compound & space group & system & functional & remark & result & measured \\
\hline
Nb2Pd4InGa & Pmmm & - & GAM & - & DOS near E$_F$ (about ±0.2 eV) 0.726 states/eV per atom & - \\
cobalt tungsten fluoride (CoWF$_6$) & R$\bar{3}$, rhombohedral & in the MnWF$_6$ lattice & MS-B86bl & - & DOS near E$_F$ (about ±0.2 eV) 0.734 states/eV per atom; near-E$_F$ spin polarization -100 %; highest spin moment of any atom 2.472 Bohr magnetons & - \\
intermetallic Au$_6$CdAg & Cmmm, orthorhombic & - & r2SCAN+D3(BJ)-ATM & - & DOS near E$_F$ (about ±0.2 eV) 0.266 states/eV per atom & - \\
(100)-oriented intermetallic MgTi$_2$Ir$_2$ surface & P4/mbm, tetragonal & 11.1 Å thick & r²SCAN & - & DOS near E$_F$ (about ±0.2 eV) 0.737 states/eV per atom & - \\
Mg3Y3PtAgAl & P-6 & - & DFT-LDA & doubtful & DOS near E$_F$ (about ±0.2 eV) 0.793 states/eV per atom & - \\
MoSiB$_4$ & Immm, orthorhombic & in the MoAlB$_4$ lattice & HSE & - & DOS near E$_F$ (about ±0.2 eV) 0.214 states/eV per atom & - \\
(100)-oriented intermetallic CoAgAl surface & I4mm, tetragonal & 8.7 Å thick & r²SCAN & - & DOS near E$_F$ (about ±0.2 eV) 0.534 states/eV per atom; near-E$_F$ spin polarization -22.82 %; highest spin moment of any atom 1.859 Bohr magnetons & - \\
FeAl & Imma & at 2 GPa & AM05 & - & DOS near E$_F$ (about ±0.2 eV) 0.845 states/eV per atom; average electron speed at the Fermi level 2.786 10⁵ m/s; near-E$_F$ spin polarization -33.17 %; highest spin moment of any atom 1.713 Bohr magnetons & FeAl (Pm-3m) at ambient pressure: ordered moment = 0 μB (for Fe) \\